Calculated properties

* cubic Ru2NbAl (Fm-3m): PBEsol, quasi-harmonic to first order, at constant pressure isobaric heat capacity C_p at 300 K (PBEsol) 91.6 J/(mol K)
* rock salt rubidium bromide (RbBr) (Fm-3m): GGA-PBE isotropically averaged linear thermal expansion coefficient (TEC) at 300 K 43.68 10⁻⁶/K, thermodynamic Grüneisen parameter γ_th at 300 K 1.647, Cp (300 K) 52.66 J/(mol K), third-law entropy at 298.15 K 111.40 J/(mol K); vs observed: linear thermal expansion coefficient = 38 10⁻⁶/K (NaCl type), Grüneisen parameter = 1.46 (NaCl structure, high-temperature limit), heat capacity = 51.2 J/(mol K) (283 K), standard entropy = 108.3 J/(mol K) (298.2 K, heat capacity integration)
* rhombohedral yttrium sesquioxide (Y2O3) (R-3c): PBEsol, harmonic edge ratio ν_high/ν_low of the lowest-frequency vibrational band gap calculated with PBEsol (1 if no gap opens) 1, harmonic ZPVE at the GGA-PBEsol level 57.1 meV per atom, PBEsol vibrational entropy S_vib at 298 K 104.5 J/(mol K); vs observed: Y2O3 (cubic, Ia-3): standard entropy = 99 J/(mol K) (298 K)
* high-temperature tetragonal niobium oxide phosphate (NbO(PO4)): r2SCAN, harmonic, at constant volume harmonic heat capacity C_V at 298 K (r2SCAN) 114.1 J/(mol K)
* LaTcSi3 (I4mm): PBEsol, quasi-harmonic to first order, at constant pressure, with the electrons' part, if any isobaric heat capacity C_p at 300 K (PBEsol) 115.5 J/(mol K)
* rhombohedral KBiF4 (R-3m), temperature: 300: self-consistent phonons (a learned potential corrected by PBEsol, on DFT's structure as the potential relaxed it when warm) vibrational free energy at 300 K (SCPH, PBEsol-corrected ML potential) -18.7 meV per atom, SCPH phonon entropy at 300 K using a machine-learned potential corrected to PBEsol 196.2 J/(mol K), onset temperature of dynamic stability by SCPH using a PBEsol-corrected machine-learning potential 0.0 K
* cubic aluminium nitride (AlN) (F-43m): LDA isotropically averaged linear thermal expansion coefficient (TEC) at 300 K 2.888 10⁻⁶/K, thermodynamic Grüneisen parameter γ_th at 300 K 0.757, Cp (300 K) 30.04 J/(mol K), third-law entropy at 298.15 K 20.00 J/(mol K); vs observed: AlN (P63mc): heat capacity = 30.6 J/(mol K) (ceramic), standard entropy = 20.8 J/(mol K) (298 K); AlN (wurtzite, P63mc): linear thermal expansion coefficient = 4.4 10⁻⁶/K (ceramic, 298 to 673 K)
* tetragonal Rb2Ca9Se9 (I4/mmm): r2SCAN+rVV10, harmonic high-to-low edge ratio of the lowest-lying vibrational band gap at the r2SCAN level (1 if no gap opens) 1, zero-point energy E_ZP from r2SCAN phonons 26.1 meV per atom, phonon entropy at 298 K calculated with r2SCAN 760 J/(mol K)
* LuGaGe (Cmcm), element: Ge: PBEsol, harmonic edge ratio ν_high/ν_low of the lowest-frequency vibrational band gap calculated with PBEsol (1 if no gap opens) 1, harmonic ZPVE at the GGA-PBEsol level 23.7 meV per atom, PBEsol vibrational entropy S_vib at 298 K 118.2 J/(mol K), average Ge vibrational frequency (PBEsol) 156 cm^-1, PBEsol average force constant of germanium 111 N/m, Ge RMS thermal displacement per Cartesian direction at 0 K from PBEsol 0.0413 Å
* tetragonal BaCu2Se2 (I4/mmm): r2SCAN, quasi-harmonic to first order, at constant pressure, with the electrons' part, if any r2SCAN-calculated heat capacity Cp at 300 K 129.0 J/(mol K)
* cubic WRu2Al (Fm-3m): GGA-PBEsol wavenumber of the lowest-lying optical phonon at the Brillouin zone centre (negative if imaginary) 147.3 cm^-1, isotropically averaged linear thermal expansion coefficient (TEC) at 300 K 7.725 10⁻⁶/K, thermodynamic Grüneisen parameter γ_th at 300 K 2.309, Cp (300 K) 96.12 J/(mol K), third-law entropy at 298.15 K 125.96 J/(mol K)
* KSnSb (P63mc): GGA-PBEsol third-law entropy at 298.15 K 140.76 J/(mol K)
* orthorhombic RbHClF (Pmn2_1): PBEsol, harmonic, at constant volume constant-volume heat capacity at 298 K (PBEsol, harmonic approximation) 76.8 J/(mol K)
* half-Heusler LuPtSb (F-43m): r2SCAN, harmonic phonon entropy at 298 K calculated with r2SCAN 121.5 J/(mol K), lowest phonon frequency at cell-doubling wave vectors from r2SCAN (negative values denote imaginary modes) 65 cm^-1, highest q = 0 phonon frequency from the analytic part of the r2SCAN dynamical matrix 147 cm^-1, mode-averaged phonon frequency ω_avg from the r2SCAN meta-GGA 119 cm^-1, zero-point energy E_ZP from r2SCAN phonons 22.1 meV per atom, phonon ω_min (r2SCAN, negative if imaginary, else 0) 0 cm^-1
* cubic Ca2ReH6 (Fm-3m), element: H: PBEsol, harmonic edge ratio ν_high/ν_low of the lowest-frequency vibrational band gap calculated with PBEsol (1 if no gap opens) 1.91, harmonic ZPVE at the GGA-PBEsol level 125.6 meV per atom, PBEsol vibrational entropy S_vib at 298 K 136.8 J/(mol K), average H vibrational frequency (PBEsol) 937 cm^-1, PBEsol average force constant of hydrogen 70 N/m, H RMS thermal displacement per Cartesian direction at 0 K from PBEsol 0.1562 Å
* Ca3Mg3CuTl2 (P-62m): PBEsol, quasi-harmonic to first order, at constant pressure, with the electrons' part, if any isobaric heat capacity C_p at 300 K (PBEsol) 225.9 J/(mol K)
* cubic YHg (Pm-3m): PET-OMAD-S (machine-learned potential) isotropically averaged linear thermal expansion coefficient (TEC) at 300 K 16.45 10⁻⁶/K, thermodynamic Grüneisen parameter γ_th at 300 K 1.998, Cp (300 K) 50.54 J/(mol K), third-law entropy at 298.15 K 100.10 J/(mol K)
* rhombohedral Ti2VB6 (R-3m): GGA-PBEsol isotropically averaged linear thermal expansion coefficient (TEC) at 300 K 4.903 10⁻⁶/K, thermodynamic Grüneisen parameter γ_th at 300 K 1.334, Cp (300 K) 133.20 J/(mol K), third-law entropy at 298.15 K 84.726 J/(mol K)
* LaLuO3 (R3c): PBEsol, harmonic, at constant volume constant-volume heat capacity at 298 K (PBEsol, harmonic approximation) 105.0 J/(mol K)
* tetragonal Tm2CdGe2 (P4/mbm): PBEsol, harmonic, at constant volume constant-volume heat capacity at 298 K (PBEsol, harmonic approximation) 120.5 J/(mol K)
* trigonal NaLi2AlH6 (P-3): PBEsol, harmonic edge ratio ν_high/ν_low of the lowest-frequency vibrational band gap calculated with PBEsol (1 if no gap opens) 1.07, harmonic ZPVE at the GGA-PBEsol level 128.0 meV per atom, PBEsol vibrational entropy S_vib at 298 K 122 J/(mol K), constant-volume heat capacity at 298 K (PBEsol, harmonic approximation) 127 J/(mol K)
* rock salt tantalum(IV) carbide (TaC) (Fm-3m): GGA-PBEsol isotropically averaged linear thermal expansion coefficient (TEC) at 300 K 5.322 10⁻⁶/K, thermodynamic Grüneisen parameter γ_th at 300 K 1.978, Cp (300 K) 37.28 J/(mol K), third-law entropy at 298.15 K 41.44 J/(mol K); vs observed: linear thermal expansion coefficient = 6.5 10⁻⁶/K (ceramic, 298 to 1273 K), heat capacity = 36.8 J/(mol K) (298.15 K), standard entropy = 42.4 J/(mol K) (B1, 298 K)
* cubic InGa3Sb4 (P-43m): GGA-PBEsol isotropically averaged linear thermal expansion coefficient (TEC) at 300 K 6.500 10⁻⁶/K, thermodynamic Grüneisen parameter γ_th at 300 K 0.723, Cp (300 K) 192.16 J/(mol K), third-law entropy at 298.15 K 322.00 J/(mol K)
* rhombohedral NaNCO (R3m): GGA-PBEsol wavenumber of the lowest-lying optical phonon at the Brillouin zone centre (negative if imaginary) 116.8 cm^-1, isotropically averaged linear thermal expansion coefficient (TEC) at 300 K 38.07 10⁻⁶/K, linear thermal expansivity normal to the c-axis at 300 K 52.91 10⁻⁶/K, linear thermal expansivity along c at 300 K 8.392 10⁻⁶/K, thermodynamic Grüneisen parameter γ_th at 300 K 1.306, Cp (300 K) 75.56 J/(mol K); vs observed: heat capacity = 86.6 J/(mol K) (298 K)